First-principles data

We ran r²SCAN on Ca3InH2 [Cmcm, No. 63] and found that its net magnetization is 0.15 Bohr magnetons per atom.

When YZnSi [P6_3/mmc, No. 194] is calculated with r²SCAN, the mean Bader basin volume V_Bader of Y is 16.1 Å^3, the mean Bader basin volume V_Bader of Zn is 18.6 Å^3 and the mean Bader basin volume V_Bader of Si is 23.9 Å^3.

When B20 MnSi [P213] (+1.5% uniaxial strain along [001], other dimensions held) is calculated with r²SCAN, the net magnetization is 1.04 Bohr magnetons per atom. Experiment gives unstrained MnSi (cubic B20, P213) a saturation moment per atom of 0.2 μB (single crystal, SQUID magnetometry).

When Ti2NbAl [Fm-3m] is calculated with r²SCAN, the bulk modulus K is 128 GPa.

We ran HSE on MoRh2Zn [Pmmm] and found that its lowest optical phonon frequency at Γ (imaginary shown as negative) is 131.2 1/cm.

When Cs2HgSn3Se8 [P2_12_12_1, No. 19] is calculated with HSE, the formation enthalpy is -0.70 eV/atom.

When ZnNiSb2S5 [Cm, No. 8] is calculated with r2SCAN+rVV10, the formation enthalpy is -0.39 eV/atom.

We ran r2SCAN+rVV10 on a film of Er2O2Se(0001) on tetragonal PbTiO3(100) and found that its ideal work of separation is 1.34 J/m², its shortest interatomic distance across the interface is 1.97 angstrom and its interface dipole (ID) is 0.18 eV.

We ran r2SCAN+rVV10 shifted to the HSE06 gap on NaSbF4 [P2_1/c, No. 14] and found that its E_onset (direct absorption, α = 1/μm) is 5.72 eV, its calculated onset energy in excess of the band gap Eg is 0.15 eV, its E_onset (direct absorption, α = 10/μm) is 5.78 eV, its direct absorption coefficient at 589 nm is 0.00 per μm and its η_max of an ideal 0.5 μm thick solar cell (direct transitions only) is 0.0 %.

When RbCaF3(100)/Li2CN2(213) is calculated with r2SCAN+rVV10 with HSE06 band edges, the valence-band edge of RbCaF3 above that of Li2CN2 is -4.21 eV and the conduction-band edge of RbCaF3 above that of Li2CN2 is -0.41 eV.

We ran r²SCAN on Sr2HgO2Br2 [C2/m] and found that its energy offset between the first and second valence bands is 0.00 eV.

We ran r2SCAN+U on Li9V5Si2O16 [P-1] and found that its V 3d orbital occupancy per atom is 3.2, its VBM-referenced center of mass of the occupied V 3d partial DOS is -2.50 eV, its Si 3p orbital occupancy per atom is 0.8, its VBM-referenced center of mass of the occupied Si 3p partial DOS is -6.49 eV, its O 2p orbital occupancy per atom is 5.1 and its VBM-referenced center of mass of the occupied O 2p partial DOS is -4.40 eV.